compound; symmetry; system; observed; method; remark; result
TiSSe; -; 2D slab, two monolayers in the same orientation, sulfur above titanium; -; DFT (LDA); -; density of states within about 0.2 eV of the Fermi level 0.267 states/eV per atom
orthorhombic NiCs₂As₄; Cccm; -; -; DFT-r2SCAN; -; formation energy -0.31 eV/atom
Heusler AlPt₂Sc; -; -; -; DFT-r2SCAN; -; volume 16.0 Å³/atom
Rb2LiYF6; Fm-3m; -; -; DFT-r2SCAN; -; "shear modulus 20 GPa; Young's modulus 52 GPa"
orthorhombic TiZrN; Pmn2₁; -; -; PET-OMat-S (machine-learned potential); without LO-TO splitting; highest zone-center phonon frequency 538 cm-1
cubic AgCs₂SbCl₆; -; -; -; the RPA on formation and cohesion (on PBEsol's orbitals); -; "formation energy by the RPA -1.45 eV per atom; cohesive energy by the RPA 2.75 eV per atom"
Pt; Fm-3m; -; volume 15.09 Å³/atom (diffraction); DFT-PBEsol; -; volume 15.0 Å³/atom
cubic PdAgCsCl₆; F4̄3m; -; -; DFT-r2SCAN; -; "density 3.71 g/cm³; energy above competing phases 76 meV/atom; cohesive energy 2.68 eV/atom"
Pd; Fm-3m; -; plasma energy 5.67 eV (from infrared Drude fit, optical); WC; -; "density of states within about 0.2 eV of the Fermi level 2.155 states/eV per atom; mean Fermi velocity 2.949 10⁵ m/s; Drude plasma energy (mean over directions) 7.360 eV; resistivity times mean free path, ρλ (mean over directions) 4.152 10⁻¹⁶ Ω m²"
orthorhombic Ba₃Tl₂N₄; Pnna; -; -; DFT-r2SCAN; without LO-TO splitting; highest zone-center phonon frequency 489 cm-1
hexagonal LuLaF₆; P6̄; -; -; DD-r²SCANH with spin-orbit coupling; -; calculated band gap 13.02 eV
cubic WTa; Pm3̄m; -; -; PBEsol, at 300 K with vibrations; -; volume at 300 K with vibrations by PBEsol 16.59 Å³ per atom